Computed values

According to PET-OMATPES (a learned potential that was trained on r2SCAN), at its own relaxed structure and not DFT's, A15 Mo₃Ga in Pm3̄n has a heat of formation of -0.2 eV/atom. Experimentally, it has a formation enthalpy of -66.4 kJ/mol (powder, high-temperature direct synthesis calorimetry).
At the DFT-PBEsol level, LuScGa4S8 in C2/m shows a heat of formation of -1.0 eV/atom.
At the DFT-r2SCAN level, CaNi6Ge4 in P-6m2 shows a heat of formation of -0.4 eV/atom.
According to DFT-r2SCAN, tetragonal Ta₂MnB₂ in P4/mbm has a heat of formation of -0.7 eV/atom.